First-principles data

Task: estimate the r2SCAN+U result for Sr₃Fe₂RuO₉ in P4/mmm, no. 123.
Answer: logarithmic volume derivative of the magnetic moment 0.20 and bulk modulus −V(∂P/∂V) 160 GPa

Task: estimate the r2SCAN meta-GGA result for In3Ga2AlP6 in Pm.
Answer: mean atomic volume 23 Å³/atom

Q: What does r2SCAN+U give for PbGaNpCl6 in P-31c?
A: The site-resolved magnetic moment (Np) is 3.71 μB.

Q: What does HSE06 hybrid DFT give for PbS in Cmcm?
A: The computed E_g is 1.6 eV.
In the lab, PbS (Fm-3m) shows a band gap of 0.41 eV (bulk).

Task: estimate the r2SCAN meta-GGA result for Sc₂WO₆ in P321, no. 150.
Answer: elastic stiffness constant C11 285 GPa, elastic stiffness constant C12 116 GPa, elastic stiffness constant C13 132 GPa, elastic stiffness constant C33 223 GPa, elastic stiffness constant C44 78.6 GPa and elastic stiffness constant C14 -1.3 GPa

Task: estimate the DFT (PBEsol) result for Cd₂ZnS₃ in P3m1, no. 156.
Answer: computed E_g 1.2 eV

Task: estimate the r2SCAN meta-GGA result for Ag₅In₂Sn in I4/mmm, no. 139.
Answer: Ag 4d PDOS at E_F (states/eV/Ag atom) 0.047, In 5s PDOS at E_F (states/eV/In atom) 0.14, In 5p PDOS at E_F (states/eV/In atom) 0.36, Sn 5s PDOS at E_F (states/eV/Sn atom) 0.13 and Sn 5p PDOS at E_F (states/eV/Sn atom) 0.45

Q: What does DD-RSH-CAM give for InGaS₃ in P6₁, no. 169?
A: The computed max. energy gap near E_F is 3.666 eV and the computed energy gap between occupied and unoccupied states is 3.666 eV.
As measured, it has a band gap of 2.73 eV (imaging spectroscopic ellipsometry).

Task: estimate the r2SCAN meta-GGA result for DyNiSn in P6̄2m, no. 189.
Answer: formation energy from the elements -0.7 eV atom⁻¹

Task: estimate the r2SCAN+rVV10 result for I4/mmm Pt₂Si(112) on a P4̄m2 Ga₂AsP(100) [zincblende (110)] substrate.
Answer: minimum atom–atom distance between film and substrate 2.34 angstrom and dipole-induced potential shift at the interface 0.80 eV

Q: What does HSE06 hybrid DFT give for CoPdSb in P4/nmm, no. 129?
A: The computed fundamental gap including spin–orbit effects is 0.00 eV.

Task: estimate the r2SCAN meta-GGA result for ZrPtGe in F4̄3m, no. 216.
Answer: mean atomic volume 20 Å³/atom
Experiment gives ZrPtGe (Pnma) a volume of 16.91 Å³/atom (295 K, diffraction).